{"compound": "Y5Ir3", "space_group": "P4/ncc", "method": "DFT (r2SCAN)", "vibrational entropy (50 K) [J/(mol K)]": 52.8, "vibrational entropy (100 K) [J/(mol K)]": 140.8, "vibrational entropy (200 K) [J/(mol K)]": 262.4, "vibrational entropy (298 K) [J/(mol K)]": 338.4, "vibrational entropy (600 K) [J/(mol K)]": 476.0, "vibrational entropy (1000 K) [J/(mol K)]": 577.6}
{"compound": "SrCu₂GeSe₄", "space_group": "Ama2", "method": "DFT (r2SCAN)", "vibrational entropy (50 K) [J/(mol K)]": 44.8, "vibrational entropy (100 K) [J/(mol K)]": 122.4, "vibrational entropy (200 K) [J/(mol K)]": 237.6, "vibrational entropy (298 K) [J/(mol K)]": 312.0, "vibrational entropy (600 K) [J/(mol K)]": 448.0, "vibrational entropy (1000 K) [J/(mol K)]": 548.8}
{"compound": "Ca₂BiF", "space_group": "P2₁/c", "method": "r2SCAN+rVV10", "vibrational entropy (50 K) [J/(mol K)]": 20.8, "vibrational entropy (100 K) [J/(mol K)]": 54.4, "vibrational entropy (200 K) [J/(mol K)]": 106.4, "vibrational entropy (298 K) [J/(mol K)]": 142.0, "vibrational entropy (600 K) [J/(mol K)]": 209.2, "vibrational entropy (1000 K) [J/(mol K)]": 259.6}
{"compound": "BaMg2(AsO4)2", "space_group": "R-3", "method": "DFT (r2SCAN)", "vibrational entropy (50 K) [J/(mol K)]": 20, "vibrational entropy (100 K) [J/(mol K)]": 65, "vibrational entropy (200 K) [J/(mol K)]": 162, "vibrational entropy (298 K) [J/(mol K)]": 247, "vibrational entropy (600 K) [J/(mol K)]": 434, "vibrational entropy (1000 K) [J/(mol K)]": 590}
{"compound": "Rh2P", "space_group": "Fm-3m", "method": "DFT (r2SCAN)", "vibrational entropy (50 K) [J/(mol K)]": 4.5, "vibrational entropy (100 K) [J/(mol K)]": 20.1, "vibrational entropy (200 K) [J/(mol K)]": 53.4, "vibrational entropy (298 K) [J/(mol K)]": 78.6, "vibrational entropy (600 K) [J/(mol K)]": 127.8, "vibrational entropy (1000 K) [J/(mol K)]": 165.3}
{"compound": "K2NiF4-type K₂ZnF₄", "method": "DFT (r2SCAN)", "vibrational entropy (50 K) [J/(mol K)]": 17.5, "vibrational entropy (100 K) [J/(mol K)]": 65.8, "vibrational entropy (200 K) [J/(mol K)]": 150.5, "vibrational entropy (298 K) [J/(mol K)]": 211.4, "vibrational entropy (600 K) [J/(mol K)]": 327.6, "vibrational entropy (1000 K) [J/(mol K)]": 415.1}
{"compound": "Ca3AlN3", "space_group": "Cmce", "method": "DFT (r2SCAN)", "vibrational entropy (50 K) [J/(mol K)]": 6.3, "vibrational entropy (100 K) [J/(mol K)]": 29.4, "vibrational entropy (200 K) [J/(mol K)]": 87.5, "vibrational entropy (298 K) [J/(mol K)]": 137.2, "vibrational entropy (600 K) [J/(mol K)]": 244.3, "vibrational entropy (1000 K) [J/(mol K)]": 329.7}
{"compound": "MgZnS₂", "space_group": "Pna2₁", "method": "DFT (r2SCAN)", "vibrational entropy (50 K) [J/(mol K)]": 9.6, "vibrational entropy (100 K) [J/(mol K)]": 32.4, "vibrational entropy (200 K) [J/(mol K)]": 76.0, "vibrational entropy (298 K) [J/(mol K)]": 109.6, "vibrational entropy (600 K) [J/(mol K)]": 175.2, "vibrational entropy (1000 K) [J/(mol K)]": 225.2}
{"compound": "Tl3PO4", "space_group": "P63", "method": "DFT (r2SCAN)", "vibrational entropy (50 K) [J/(mol K)]": 65.6, "vibrational entropy (100 K) [J/(mol K)]": 128.8, "vibrational entropy (200 K) [J/(mol K)]": 212.8, "vibrational entropy (298 K) [J/(mol K)]": 271.2, "vibrational entropy (600 K) [J/(mol K)]": 390.4, "vibrational entropy (1000 K) [J/(mol K)]": 486.4, "measured": "standard entropy 270.5 J/(mol K) (298 K)"}
{"compound": "Ge₇Si₉", "space_group": "Pm", "method": "DFT (r2SCAN)", "vibrational entropy (50 K) [J/(mol K)]": 29, "vibrational entropy (100 K) [J/(mol K)]": 104, "vibrational entropy (200 K) [J/(mol K)]": 259, "vibrational entropy (298 K) [J/(mol K)]": 386, "vibrational entropy (600 K) [J/(mol K)]": 640, "vibrational entropy (1000 K) [J/(mol K)]": 838}
{"compound": "AuGaO₂", "space_group": "R3̄m", "method": "DFT (r2SCAN)", "vibrational entropy (50 K) [J/(mol K)]": 9.2, "vibrational entropy (100 K) [J/(mol K)]": 27.6, "vibrational entropy (200 K) [J/(mol K)]": 62.4, "vibrational entropy (298 K) [J/(mol K)]": 91.2, "vibrational entropy (600 K) [J/(mol K)]": 152.4, "vibrational entropy (1000 K) [J/(mol K)]": 201.6}
{"compound": "FeTh₂S₅", "space_group": "C2/c", "method": "DFT (r2SCAN)", "vibrational entropy (50 K) [J/(mol K)]": 28.8, "vibrational entropy (100 K) [J/(mol K)]": 86.4, "vibrational entropy (200 K) [J/(mol K)]": 187.2, "vibrational entropy (298 K) [J/(mol K)]": 258.4, "vibrational entropy (600 K) [J/(mol K)]": 392.8, "vibrational entropy (1000 K) [J/(mol K)]": 492.8}
{"compound": "Gd₂W₃O₁₂", "space_group": "C2/c", "method": "DFT (r2SCAN)", "vibrational entropy (50 K) [J/(mol K)]": 37, "vibrational entropy (100 K) [J/(mol K)]": 112, "vibrational entropy (200 K) [J/(mol K)]": 253, "vibrational entropy (298 K) [J/(mol K)]": 369, "vibrational entropy (600 K) [J/(mol K)]": 617, "vibrational entropy (1000 K) [J/(mol K)]": 819, "measured": "standard entropy 385 J/(mol K) (298 K)"}
{"compound": "Ca₂SnO₄", "space_group": "Imma", "method": "DFT (r2SCAN)", "vibrational entropy (50 K) [J/(mol K)]": 7.0, "vibrational entropy (100 K) [J/(mol K)]": 28.7, "vibrational entropy (200 K) [J/(mol K)]": 84.7, "vibrational entropy (298 K) [J/(mol K)]": 135.1, "vibrational entropy (600 K) [J/(mol K)]": 242.9, "vibrational entropy (1000 K) [J/(mol K)]": 328.3, "measured": "Ca2SnO4 (Pbam): standard entropy 128.3 J/(mol K) (298 K)"}
{"compound": "trigonal Se", "method": "r2SCAN+rVV10", "vibrational entropy (50 K) [J/(mol K)]": 7.8, "vibrational entropy (100 K) [J/(mol K)]": 18.0, "vibrational entropy (200 K) [J/(mol K)]": 32.4, "vibrational entropy (298 K) [J/(mol K)]": 41.8, "vibrational entropy (600 K) [J/(mol K)]": 58.8, "vibrational entropy (1000 K) [J/(mol K)]": 71.5, "measured": "standard entropy 41.97 J/(mol K) (298 K)"}
{"compound": "AgZnInSe₃", "space_group": "Cm", "method": "r2SCAN+rVV10", "vibrational entropy (50 K) [J/(mol K)]": 49.8, "vibrational entropy (100 K) [J/(mol K)]": 108.6, "vibrational entropy (200 K) [J/(mol K)]": 195.0, "vibrational entropy (298 K) [J/(mol K)]": 250.8, "vibrational entropy (600 K) [J/(mol K)]": 353.4, "vibrational entropy (1000 K) [J/(mol K)]": 429.0}
{"compound": "BaCO₃", "space_group": "R3m", "method": "DFT (r2SCAN)", "vibrational entropy (50 K) [J/(mol K)]": 12.0, "vibrational entropy (100 K) [J/(mol K)]": 38.5, "vibrational entropy (200 K) [J/(mol K)]": 81.5, "vibrational entropy (298 K) [J/(mol K)]": 112.0, "vibrational entropy (600 K) [J/(mol K)]": 177.5, "vibrational entropy (1000 K) [J/(mol K)]": 234.5, "measured": "BaCO3 (Pnma): standard entropy 112.1 J/(mol K) (298.15 K, evaluated compilation)"}
{"compound": "Na₂PdH₄", "space_group": "I4/mmm", "method": "DFT (r2SCAN)", "vibrational entropy (50 K) [J/(mol K)]": 15.4, "vibrational entropy (100 K) [J/(mol K)]": 45.5, "vibrational entropy (200 K) [J/(mol K)]": 94.5, "vibrational entropy (298 K) [J/(mol K)]": 131.6, "vibrational entropy (600 K) [J/(mol K)]": 214.9, "vibrational entropy (1000 K) [J/(mol K)]": 289.8}
{"compound": "RhF4", "space_group": "Fdd2", "method": "DFT (r2SCAN)", "vibrational entropy (50 K) [J/(mol K)]": 9.5, "vibrational entropy (100 K) [J/(mol K)]": 31.5, "vibrational entropy (200 K) [J/(mol K)]": 76.0, "vibrational entropy (298 K) [J/(mol K)]": 112.5, "vibrational entropy (600 K) [J/(mol K)]": 189.0, "vibrational entropy (1000 K) [J/(mol K)]": 250.5}
{"compound": "kröhnkite-type Na₂Cd(SO₄)₂·2H₂O", "method": "DFT (r2SCAN)", "vibrational entropy (50 K) [J/(mol K)]": 36, "vibrational entropy (100 K) [J/(mol K)]": 110, "vibrational entropy (200 K) [J/(mol K)]": 239, "vibrational entropy (298 K) [J/(mol K)]": 342, "vibrational entropy (600 K) [J/(mol K)]": 574, "vibrational entropy (1000 K) [J/(mol K)]": 777}
{"compound": "Al₃Sn(BO₃)₄", "space_group": "R32", "method": "DFT (r2SCAN)", "vibrational entropy (50 K) [J/(mol K)]": 8, "vibrational entropy (100 K) [J/(mol K)]": 42, "vibrational entropy (200 K) [J/(mol K)]": 142, "vibrational entropy (298 K) [J/(mol K)]": 242, "vibrational entropy (600 K) [J/(mol K)]": 494, "vibrational entropy (1000 K) [J/(mol K)]": 720}
{"compound": "NiB4O7", "space_group": "Cmcm", "method": "r2SCAN+U", "vibrational entropy (50 K) [J/(mol K)]": 1, "vibrational entropy (100 K) [J/(mol K)]": 12, "vibrational entropy (200 K) [J/(mol K)]": 52, "vibrational entropy (298 K) [J/(mol K)]": 100, "vibrational entropy (600 K) [J/(mol K)]": 236, "vibrational entropy (1000 K) [J/(mol K)]": 368}
{"compound": "YMgCrS₄", "space_group": "Imma", "method": "DFT (r2SCAN)", "vibrational entropy (50 K) [J/(mol K)]": 13.3, "vibrational entropy (100 K) [J/(mol K)]": 49.7, "vibrational entropy (200 K) [J/(mol K)]": 127.4, "vibrational entropy (298 K) [J/(mol K)]": 186.9, "vibrational entropy (600 K) [J/(mol K)]": 301.7, "vibrational entropy (1000 K) [J/(mol K)]": 389.9}
{"compound": "spinel ZnFe2O4", "space_group": "Fd-3m", "method": "r2SCAN+U", "vibrational entropy (50 K) [J/(mol K)]": 4.9, "vibrational entropy (100 K) [J/(mol K)]": 25.9, "vibrational entropy (200 K) [J/(mol K)]": 79.1, "vibrational entropy (298 K) [J/(mol K)]": 127.4, "vibrational entropy (600 K) [J/(mol K)]": 233.1, "vibrational entropy (1000 K) [J/(mol K)]": 318.5, "measured": "standard entropy 153.3 J/(mol K) (cubic, 298 K)"}
{"compound": "BiTeI", "space_group": "P3m1", "method": "r2SCAN+rVV10", "vibrational entropy (50 K) [J/(mol K)]": 36.9, "vibrational entropy (100 K) [J/(mol K)]": 77.4, "vibrational entropy (200 K) [J/(mol K)]": 126.0, "vibrational entropy (298 K) [J/(mol K)]": 155.1, "vibrational entropy (600 K) [J/(mol K)]": 207.0, "vibrational entropy (1000 K) [J/(mol K)]": 245.1}
{"compound": "KScH₂As₂O₈", "space_group": "C2/c", "method": "DFT (r2SCAN)", "vibrational entropy (50 K) [J/(mol K)]": 28, "vibrational entropy (100 K) [J/(mol K)]": 81, "vibrational entropy (200 K) [J/(mol K)]": 183, "vibrational entropy (298 K) [J/(mol K)]": 267, "vibrational entropy (600 K) [J/(mol K)]": 454, "vibrational entropy (1000 K) [J/(mol K)]": 612}
{"compound": "RbEuO₂", "space_group": "R3̄m", "method": "DFT (r2SCAN)", "vibrational entropy (50 K) [J/(mol K)]": 13.6, "vibrational entropy (100 K) [J/(mol K)]": 40.4, "vibrational entropy (200 K) [J/(mol K)]": 87.2, "vibrational entropy (298 K) [J/(mol K)]": 121.2, "vibrational entropy (600 K) [J/(mol K)]": 187.2, "vibrational entropy (1000 K) [J/(mol K)]": 237.2}
{"compound": "Ta₂Ir₂InSb", "space_group": "I4̄2d", "method": "DFT (r2SCAN)", "vibrational entropy (50 K) [J/(mol K)]": 19.2, "vibrational entropy (100 K) [J/(mol K)]": 69.6, "vibrational entropy (200 K) [J/(mol K)]": 153.6, "vibrational entropy (298 K) [J/(mol K)]": 208.8, "vibrational entropy (600 K) [J/(mol K)]": 310.8, "vibrational entropy (1000 K) [J/(mol K)]": 387.0}
{"compound": "LiFeSi₂O₆ pyroxene", "space_group": "P2₁/c", "method": "r2SCAN+U", "vibrational entropy (50 K) [J/(mol K)]": 5, "vibrational entropy (100 K) [J/(mol K)]": 26, "vibrational entropy (200 K) [J/(mol K)]": 87, "vibrational entropy (298 K) [J/(mol K)]": 144, "vibrational entropy (600 K) [J/(mol K)]": 279, "vibrational entropy (1000 K) [J/(mol K)]": 396}
{"compound": "Na₂LiY₃Se₆", "space_group": "C2/m", "method": "r2SCAN+rVV10", "vibrational entropy (50 K) [J/(mol K)]": 46, "vibrational entropy (100 K) [J/(mol K)]": 155, "vibrational entropy (200 K) [J/(mol K)]": 326, "vibrational entropy (298 K) [J/(mol K)]": 438, "vibrational entropy (600 K) [J/(mol K)]": 642, "vibrational entropy (1000 K) [J/(mol K)]": 794}
{"compound": "arupite (Ni₃(PO₄)₂·8H₂O)", "method": "r2SCAN+U+rVV10", "vibrational entropy (50 K) [J/(mol K)]": 18, "vibrational entropy (100 K) [J/(mol K)]": 85, "vibrational entropy (200 K) [J/(mol K)]": 255, "vibrational entropy (298 K) [J/(mol K)]": 414, "vibrational entropy (600 K) [J/(mol K)]": 803, "vibrational entropy (1000 K) [J/(mol K)]": 1162}
{"compound": "Ruddlesden-Popper Ca₂MnO₄", "space_group": "I4₁/acd", "method": "r2SCAN+U", "vibrational entropy (50 K) [J/(mol K)]": 5.6, "vibrational entropy (100 K) [J/(mol K)]": 27.3, "vibrational entropy (200 K) [J/(mol K)]": 83.3, "vibrational entropy (298 K) [J/(mol K)]": 132.3, "vibrational entropy (600 K) [J/(mol K)]": 238.0, "vibrational entropy (1000 K) [J/(mol K)]": 323.4}